InTaO3 [C2/m], electrons by r²SCAN + spin-orbit coupling => highest power factor over relaxation time (300 K) 6.3 ×10¹⁰ W/(m K² s), highest power factor over relaxation time (600 K) 17 ×10¹⁰ W/(m K² s), highest power factor over relaxation time (900 K) 25 ×10¹⁰ W/(m K² s)
Zn2FeRh3O8 [R-3m] by HSE06 => theoretical band gap 2.63 eV
Sr2Pd6ZnB [R-3m] by r2SCAN => resistivity times mean free path along worst axis 25.3 ×10⁻¹⁶ Ω m²
InAlPAs [R3m] by DD-PBE0 => theoretical smallest direct gap 1.751 eV
La2Au4ZnSi3 [P-4m2] by r2SCAN => quadrupole coupling size (Zn) 7.51 MHz, highest NQR line (Zn) 2.25 MHz
Ru2FeAl [P4/mmm] by r2SCAN => formation energy -0.38 eV per atom
Ta2CoIrSn2 [Pm] by r2SCAN => mean Bader basin volume (Ta) 15.7 Å³, mean Bader basin volume (Co) 15.9 Å³, mean Bader basin volume (Ir) 24.0 Å³, mean Bader basin volume (Sn) 20.1 Å³
Mg4TeSe2S [I-42m] by r2SCAN => volume 27.0 Å³ per atom
nickel dithiocyanate [C2/m] by r²SCAN+rVV10 => volume 15.6 Å³ per atom; vs experimental value: volume 15.96 Å³/atom (2 K, diffraction)
MgVPd2 [P4/mmm] by PBEsol (remark: without LO-TO splitting) => highest zone-center phonon 286 cm⁻¹
TiNbN2 [P4/mmm], (100)-oriented surface, terminated by a half-occupied layer of NbN over TiN by r2SCAN => outer atoms move out from slab middle (Nb) -0.29 Å, outer atoms move out from slab middle (N) -0.09 Å
Ba2Cu2Cd2S5 [C2/m], hydrogen interstitial defect (H_i), optimal growth conditions for forming the defect by r²SCAN with HSE06 band edges => formation energy with Fermi level in mid gap 1.52 eV